r²SCAN run on CuAu3I4 (space group P-43m) finished: V/N = 32.0 Å3/atom
r²SCAN+rVV10 run on La3YIn4Bi4Sb4 (space group Pm) finished: V/N = 29.8 Å3/atom
GGA-PBEsol run on Mn2WSi (space group Ama2) finished: V/N = 12.0 Å3/atom
r²SCAN run on SrSc4Pt5 (space group P4/mmm) finished: V/N = 18.9 Å3/atom
GGA-PBEsol run on SrLi2SiTe4 (space group I-42m) finished: V/N = 29.0 Å3/atom
r²SCAN run on Ba8Ga2Ge (space group C2/m) finished: V/N = 43.2 Å3/atom
r²SCAN run on Hf2ZrO (space group Cc) finished: V/N = 17.4 Å3/atom
GGA-PBEsol run on FrAgCu2TeSe (space group C2/m), superlattice with 2/2 periodicity finished: V/N = 33.0 Å3/atom
MS-B86bl run on B3PAsSb (space group P3m1), under biaxial strain of -1.5% in the (0001) plane finished: V/N = 14.2 Å3/atom
HSE run on Zn2GeSe4 (space group I-4) finished: V/N = 24.2 Å3/atom
r²SCAN+rVV10 run on Ra2N2Br (space group C2/c) finished: V/N = 26.5 Å3/atom
r²SCAN run on Na2La2Ti2GeO10 (space group I4/mmm) finished: V/N = 12.2 Å3/atom
HSE run on La2ZnHfO6 (space group R-3) finished: V/N = 13.1 Å3/atom
r²SCAN run on MnNi14Sb (space group P4/mmm) finished: V/N = 11.2 Å3/atom
r²SCAN run on TlSc2F7 (space group Cmmm) finished: V/N = 14.3 Å3/atom
r²SCAN+D4 run on chalcopyrite CuGaTe2 (space group I-42d) finished: V/N = 27.0 Å3/atom
r²SCAN run on ordered NiGa0.2Al0.8 (space group P4/mmm) finished: V/N = 11.8 Å3/atom
r²SCAN run on CoPdSn4 (space group P4/mmm) finished: V/N = 20.9 Å3/atom
r²SCAN+rVV10 run on Ag3SbTe3 (space group R-3) finished: V/N = 27.1 Å3/atom
r²SCAN run on Ba3AuZn3 (space group C2/m) finished: V/N = 31.4 Å3/atom
HSEsol run on C15 YIr2 finished: V/N = 17.3 Å3/atom [measured: volume 17.58 Å³/atom (diffraction)]
r²SCAN run on Sn4CSi3 (space group Amm2) finished: V/N = 24.3 Å3/atom
r²SCAN+rVV10 run on ScGaTe2 (space group R-3m) finished: V/N = 27.6 Å3/atom
r²SCAN+rVV10 run on Na3EuI6 (space group C2) finished: V/N = 37.9 Å3/atom